Calculated properties

* beta-TaON (space group P21/c): DFT-r2SCAN (remark: without LO-TO splitting) highest Γ-point phonon frequency 845 1/cm; vs experimental value: highest zone-centre phonon 835 cm⁻¹ (powder, Raman at ambient conditions)
* trigonal CsInW₂O₈ (space group P-3m1, #164): DFT-PBEsol (remark: without LO-TO splitting) highest Γ-point phonon frequency 999 1/cm